Simulation summary

| Compound | Symmetry | System | experimental value | Theory | Remark | Result |
|---|---|---|---|---|---|---|
| tetragonal SrMn2P2 | I4/mmm, #139 | - | - | r²SCAN | - | formation enthalpy -1.00 eV/atom |
| triclinic Nb5Mo5Si6 | P1, #1 | neutral V(Si) (site 4 of 5), 32-atom cell, from the pure elements | - | GGA-PBEsol | - | E_f 3.94 eV |
| Mg4TiN4 | P-1 | - | - | r²SCAN | - | elastic stiffness constant C11 254 GPa; elastic stiffness constant C12 60.3 GPa; elastic stiffness constant C13 82.8 GPa; elastic stiffness constant C22 266 GPa; elastic stiffness constant C23 64.9 GPa; elastic stiffness constant C33 255 GPa |
| orthorhombic La2SiAs | Cmcm, #63 | - | - | r²SCAN+rVV10 | - | electric field gradient (EFG) Vzz at silicon nuclei -4.27 ×10²¹ V/m²; asymmetry parameter η of the Si EFG tensor 0.49; electric field gradient (EFG) Vzz at arsenic nuclei -0.55 ×10²¹ V/m²; asymmetry parameter η of the As EFG tensor 0.57; As quadrupolar coupling magnitude 4.14 MHz; highest-frequency As NQR line 2.18 MHz |
| amorphous Ta58Ge30Zr12 oxide | - | - | - | r²SCAN+rVV10 | a learned potential made the glass | density ρ 6.15 g/cm^3 |
| orthorhombic Pr4As3Se | Cmmm, #65 | (201) surface plane | - | r²SCAN | - | γ_surf 0.65 J m⁻² |
| tetragonal Ta5VPt2 | P-4m2, #115 | - | - | r²SCAN | - | magnitude of ms(V) with SOC 1.11 Bohr magnetons; net spin moment with SOC 1.02 μB per formula unit |
| hexagonal Gd5Bi3 | P63/mcm, #193 | - | - | r²SCAN+rVV10 | - | K0 60 GPa |
| hexagonal SrNi3Sn2 | P63/mmc, #194 | Mössbauer hyperfine parameters of 119Sn | - | r²SCAN | - | isomer shift (IS) at the Sn site relative to CaSnO3 or SnO2 1.75 mm/s; Sn quadrupole splitting -0.17 mm/s; electric field gradient (EFG) Vzz at tin nuclei 2.01 ×10²¹ V/m²; asymmetry parameter η of the Sn EFG tensor 0.00 |
| IrCu5Al | R3m | - | - | GGA-PBEsol | - | formation enthalpy 0.01 eV/atom |
| tetragonal HgWO4 (mercuric tungstate) | I41/a, #88 | - | HgWO4 (C2/c): volume = 13.47 Å³/atom (295 K, diffraction) | PET-OMat-S (machine-learned potential) | - | V/N 13.8 Å³/atom |
| W5Si3-type pentavanadium trisilicide | - | - | - | r²SCAN | - | mean ε2 over 800–2500 nm (interband only, no Drude term) 46 |